DFT results

Compound, Symmetry, System, Functional, Remark, Result, experiment
W2MoGe2Si4, Fmm2, -, DFT-LDA, -, N(E) within ~0.2 eV of E_F 0.123 states/eV per atom, -
MgAgSn, F-43m, -, r2SCAN meta-GGA, -, N(E) within ~0.2 eV of E_F 0.346 states/eV per atom; mean magnitude of the group velocity on the Fermi surface 10.21 10⁵ m/s; ħω_p (directional average) 6.739 eV; directionally averaged resistivity–mean free path product 11.95 10⁻¹⁶ Ω m², -
Au3InSb, P-6m2, -, r2SCAN meta-GGA, -, N(E) within ~0.2 eV of E_F 0.487 states/eV per atom, -
CrPd2Ag, P4/mmm, external pressure of 4 GPa, r2SCAN meta-GGA, -, N(E) within ~0.2 eV of E_F 0.635 states/eV per atom; mean magnitude of the group velocity on the Fermi surface 4.239 10⁵ m/s; spin polarisation near the Fermi level 61.13 %; highest spin magnetic moment among all atomic sites 3.640 μ_B; m_L (most magnetic element) 0.013 μ_B, -
TaMn4Ru, F-43m, "biaxial ε_∥ = +1%, (111) plane", HISS, doubtful: the cell isn't fully relaxed, "N(E) within ~0.2 eV of E_F 0.468 states/eV per atom; total energy per atom referenced to zero strain 3.971 meV per atom; average in-plane normal stress (+ tensile, − compressive) 5.046 GPa", -
LaCoAs, I41md, -, HISS, -, N(E) within ~0.2 eV of E_F 0.384 states/eV per atom, -
fluorite-type nickel disilicide, -, uniaxial strain ε = +3% along [110], GGA-PBEsol, -, N(E) within ~0.2 eV of E_F 0.296 states/eV per atom; mean magnitude of the group velocity on the Fermi surface 6.528 10⁵ m/s; ħω_p (directional average) 5.585 eV; directionally averaged resistivity–mean free path product 12.66 10⁻¹⁶ Ω m²; total energy per atom referenced to zero strain 4.583 meV per atom; tension-positive uniaxial stress 3.990 GPa, unstrained NiSi2 (Fm-3m): plasma energy 4.6 eV
MoIrAu, P21/m, on the lattice of MoIrNi, GGA-PBEsol, -, N(E) within ~0.2 eV of E_F 0.553 states/eV per atom; polycrystalline shear modulus in the Voigt-Reuss-Hill approximation 188.2 GPa; E_VRH 505.9 GPa; Poisson's ratio (Hill) 0.344; longitudinal sound velocity v_l (polycrystalline) 6.237 km s⁻¹; aggregate shear-wave velocity V_S 3.044 km s⁻¹, -
IrPt3, Pmmm, -, AM05, -, N(E) within ~0.2 eV of E_F 1.561 states/eV per atom; mean magnitude of the group velocity on the Fermi surface 3.232 10⁵ m/s, -
Co4NiCu, P-6, -, HSEsol, -, N(E) within ~0.2 eV of E_F 0.389 states/eV per atom; spin polarisation near the Fermi level -42.17 %; highest spin magnetic moment among all atomic sites 2.170 μ_B, -
RuRh2Pt, I4/mmm, "(100) surface, 9.5 Å film", r2SCAN+SOC, -, N(E) within ~0.2 eV of E_F 1.298 states/eV per atom, -
MgGdPtGe2, I-4m2, -, r2SCAN meta-GGA, -, N(E) within ~0.2 eV of E_F 0.219 states/eV per atom; spin polarisation near the Fermi level -16.74 %; polycrystalline shear modulus in the Voigt-Reuss-Hill approximation 57.53 GPa; E_VRH 146.0 GPa; elastic constant C11 169.4 GPa; elastic constant C12 66.32 GPa, -
CaAu2AgZn2, P-3m1, "biaxially strained by -3% in the (0001) plane, cell otherwise fixed", HSE06 hybrid DFT, -, "N(E) within ~0.2 eV of E_F 0.313 states/eV per atom; total energy per atom referenced to zero strain 25.18 meV per atom; average in-plane normal stress (+ tensile, − compressive) -7.475 GPa", -
Mg6Pd2Cu(11-20) surface, P-3m1, 6.9 Å slab, HSE06 hybrid DFT, -, N(E) within ~0.2 eV of E_F 0.433 states/eV per atom, -
TiWAlC, P-6m2, uniaxial strain ε = +0.5% along [1-100], GGA-PBEsol, -, N(E) within ~0.2 eV of E_F 0.530 states/eV per atom; total energy per atom referenced to zero strain 0.267 meV per atom; tension-positive uniaxial stress 1.463 GPa, -
NiMn, R-3m, -, r2SCAN+rVV10, -, N(E) within ~0.2 eV of E_F 1.107 states/eV per atom; mean magnitude of the group velocity on the Fermi surface 2.337 10⁵ m/s; spin polarisation near the Fermi level -21.06 %; highest spin magnetic moment among all atomic sites 3.317 μ_B, -
Bi3Se4, R-3m, -, MS-B86bl, -, N(E) within ~0.2 eV of E_F 0.384 states/eV per atom, -
Cr3Si-type Mo3Pt, -, -, WC+SOC, -, N(E) within ~0.2 eV of E_F 0.935 states/eV per atom, -
MgCdPt2In2, P-4m2, -, WC, -, N(E) within ~0.2 eV of E_F 0.415 states/eV per atom, -
molybdenum sesquioxide, R-3c, "ε = +2% along [11-20], all other strain components zero", r2SCAN meta-GGA, -, N(E) within ~0.2 eV of E_F 0.145 states/eV per atom; total energy per atom referenced to zero strain 5.031 meV per atom; tension-positive uniaxial stress 8.000 GPa, -
C15 TaV2, Fd-3m, uniaxial strain ε = -3% along [110], DFT-LDA, -, N(E) within ~0.2 eV of E_F 1.396 states/eV per atom, -
RePd6Au2, C2/m, "+1% biaxial strain in the (010) plane, other dimensions held", GGA-PBEsol, -, "N(E) within ~0.2 eV of E_F 1.167 states/eV per atom; total energy per atom referenced to zero strain 4.242 meV per atom; average in-plane normal stress (+ tensile, − compressive) 4.376 GPa", -
Pt3PdCo4, P4mm, -, DFT-LDA, -, N(E) within ~0.2 eV of E_F 1.012 states/eV per atom; spin polarisation near the Fermi level -47.08 %; highest spin magnetic moment among all atomic sites 1.824 μ_B; magnetocrystalline anisotropy energy E_MCA (positive favors an easy axis) 0.463 meV per atom; magnetocrystalline anisotropy constant K (K > 0 for an easy axis) 5.929 MJ/m³; m_L (most magnetic element) 0.062 μ_B, -
SrPd2Sn2, P4/nmm, -, r2SCAN meta-GGA, -, N(E) within ~0.2 eV of E_F 0.464 states/eV per atom, -
AgCu2AsTe4, I-42m, -, GGA-PBEsol, -, N(E) within ~0.2 eV of E_F 0.306 states/eV per atom, -
Sc3NiZn2, P4/mmm, -, HSE06 hybrid DFT, -, N(E) within ~0.2 eV of E_F 0.462 states/eV per atom, -
MgZnGa(11-20) surface, P-6m2, 10.8 Å slab, PBEsol+D3(BJ), -, N(E) within ~0.2 eV of E_F 0.463 states/eV per atom, -
manganese carbodiimide, P63/mmc, in the CoCN2 lattice, r2SCAN meta-GGA, -, N(E) within ~0.2 eV of E_F 0.398 states/eV per atom; spin polarisation near the Fermi level 26.99 %; elastic constant C11 -201.5 GPa; elastic constant C12 -280.5 GPa; elastic constant C13 -70.61 GPa; elastic constant C33 507.2 GPa, -
barium nitride, P-3m1, -, GGA-PBEsol, -, N(E) within ~0.2 eV of E_F 0.604 states/eV per atom, -
ScGa2, P6/mmm, -, revTPSS, -, N(E) within ~0.2 eV of E_F 0.369 states/eV per atom; mean magnitude of the group velocity on the Fermi surface 5.862 10⁵ m/s, -
Ca2CuGe2(0 1 0) surface, C2/m, 6.5 Å slab, DFT-LDA, -, N(E) within ~0.2 eV of E_F 0.666 states/eV per atom, -
PdNiSn, P42/mmc, -, GGA-PBEsol, -, N(E) within ~0.2 eV of E_F 0.550 states/eV per atom; polycrystalline shear modulus in the Voigt-Reuss-Hill approximation 42.91 GPa; E_VRH 116.7 GPa; elastic constant C11 225.2 GPa; elastic constant C12 45.65 GPa; elastic constant C13 130.1 GPa, -